{"formula": "CaPt3PdB", "sg": "P6/mmm", "case": "In(Pd), 1 of 6 replaced", "xc": "DFT-PBEsol", "remark": "doubtful", "substitution energy [eV]": -1.15}
{"formula": "La2Mg2Co", "sg": "P4/mmm", "xc": "DFT-r2SCAN", "bulk modulus [GPa]": 43}
{"formula": "CsAgHfCl6", "sg": "P-31c", "xc": "r²SCAN+rVV10", "energy above hull [meV/atom]": 63, "cohesive energy [eV/atom]": 3.96, "density [g/cm³]": 3.47, "formation energy with spin-orbit coupling [eV/atom]": -1.899}
{"formula": "Y2MnCrO6", "sg": "P21/c", "case": "(010) surface plane, terminated by 2 O, with Y, pattern: 2 of 2 that end so beneath", "xc": "r²SCAN+U", "moment within spheres of topmost atoms (Cr) [μB]": 2.32, "moment within spheres of topmost atoms (Mn) [μB]": 3.16}
{"formula": "AgMg2GaO4", "sg": "I-42m", "xc": "r²SCAN50+SOC", "calculated band gap [eV]": 5.66}
{"formula": "La2Ni2Ge2C", "sg": "C2/m", "xc": "DFT-r2SCAN", "field gradient Vzz (C) [×10²¹ V/m²]": -1.88, "field gradient's asymmetry (C)": 0.34}
{"formula": "Y3GaO6", "sg": "Cmc21", "xc": "an estimate of Ce³⁺'s light (r²SCAN+U ΔSCF and a learned potential's force constants, scaled to measurement)", "estimated energy of Ce³⁺'s 5d-4f emission [eV]": 2.58}
{"formula": "Ca2IrCu3Sn4", "sg": "P-4m2", "xc": "DFT-r2SCAN", "interband ε2 (3 eV)": 10, "interband ε2 (5 eV)": 7.2}
{"formula": "PtPd2Te3Se3", "sg": "P3m1", "xc": "PET-OMat-S (machine-learned potential)", "shear modulus (Hill average) [GPa]": 25.37, "Young's modulus (Hill average) [GPa]": 65.83, "elastic constant C11 [GPa]": 124.9, "elastic constant C12 [GPa]": 47.23, "elastic constant C13 [GPa]": 33.64, "elastic constant C33 [GPa]": 55.22}
{"formula": "NiPd2", "sg": "I4/mmm", "xc": "DFT-r2SCAN", "field gradient Vzz (Ni) [×10²¹ V/m²]": 4.66, "field gradient's asymmetry (Ni)": 0.00, "quadrupole coupling size (Ni) [MHz]": 18.3, "highest NQR line (Ni) [MHz]": 9.13, "field gradient Vzz (Pd) [×10²¹ V/m²]": 0.50, "field gradient's asymmetry (Pd)": 0.00}
{"formula": "m-HfO2", "case": "Ti(Hf)-C(O) complex", "xc": "DFT-HSE06", "remark": "some electrons of C_O–Ti_Hf(-3) may be the host's own; shallow levels aren't counted", "lowest stable charge [e]": -3}
{"formula": "Rb2PdICl3", "sg": "Amm2", "xc": "r²SCAN+rVV10", "electron density of states mass [m_e]": 1.4, "effective density of conduction states at 300 K [per cm³]": 4e+19, "distance to the next conduction band [eV]": 3.83, "hole mass [m_e]": 2.2, "hole density of states mass [m_e]": 6.5, "effective density of valence states at 300 K [per cm³]": 4.2e+20}
{"formula": "Ca2(SO3)(SO4)", "sg": "P-1", "xc": "DFT-r2SCAN", "distance to the next valence band [eV]": 0.06}
{"formula": "Sc2Se2S", "sg": "C2/m", "xc": "DFT-r2SCAN", "volume [Å³ per atom]": 23.2}
{"formula": "MoO3", "sg": "Cmcm", "xc": "HSE06 with spin–orbit coupling", "undoped Seebeck coefficient (600 K) [μV/K]": -658, "undoped Seebeck coefficient (900 K) [μV/K]": -451}
{"formula": "BaSc2Sb2O", "sg": "P4/mmm", "xc": "r²SCAN+rVV10", "wavelength (dip in reflectance) [nm]": 740, "reflectance (dip in reflectance) [%]": 31}
{"formula": "Cu8O7", "sg": "I-4m2", "xc": "DFT-r2SCAN", "remark": "may be too low, without LO-TO splitting", "highest phonon frequency [cm-1]": 676}
{"formula": "GaP/GaAs1−xPx (x = 0.875) heterostructure, coherently strained to (001)-oriented GaP", "xc": "HSE06 with spin–orbit coupling", "electron barrier from the first layer into the second [eV]": -0.009, "hole barrier from the first layer into the second [eV]": -0.115, "calculated first layer's gap [eV]": 2.218, "calculated second layer's gap [eV]": 2.095}
{"formula": "Cu2SnSb", "sg": "R-3m", "case": "on the lattice of Au2SnSb", "xc": "DFT-PBEsol", "lowest optical phonon at the zone centre (negative if imaginary) [cm⁻¹]": 40.79}
{"formula": "CsCl-type ScMg", "xc": "DFT-r2SCAN", "unscreened plasma energy of free electrons [eV]": 4.09, "lowest plasmon [eV]": 11.79, "plasmonic quality −ε1/ε2 at 633 nm": 0.18, "sunlight absorbed by an opaque piece [%]": 42, "daylight through a 10 nm film [%]": 27, "mean interband ε2 from 800 to 2500 nm": 21}
{"formula": "Ba3Fe2SnO9", "sg": "P-3m1", "xc": "r²SCAN+U", "formation energy [eV per atom]": -2.27}
{"formula": "natrotantite (Na2Ta4O11)", "case": "Na(i), optimal growth conditions for forming the defect", "xc": "r²SCAN with HSE06 band edges", "remark": "further charges may be stable", "formation energy with Fermi level in mid gap [eV]": 0.36}
{"formula": "GaNbO4", "sg": "I-4", "case": "holes", "xc": "HSE06 with spin–orbit coupling", "remark": "The holes are so heavy that they may hop rather than move in bands, which the calculation assumes", "Seebeck coefficient at 300 K (doping 1e+18 per cm³) [μV/K]": 835, "Seebeck coefficient at 300 K (doping 1e+19 per cm³) [μV/K]": 636, "Seebeck coefficient at 300 K (doping 1e+20 per cm³) [μV/K]": 438, "Seebeck coefficient at 300 K (doping 1e+21 per cm³) [μV/K]": 240}
{"formula": "PbHgMnCl6", "sg": "P-31c", "xc": "r²SCAN+U+rVV10", "field gradient Vzz (Cl) [×10²¹ V/m²]": -9.60, "field gradient's asymmetry (Cl)": 0.47, "quadrupole coupling size (Cl) [MHz]": 19.0, "highest NQR line (Cl) [MHz]": 9.83}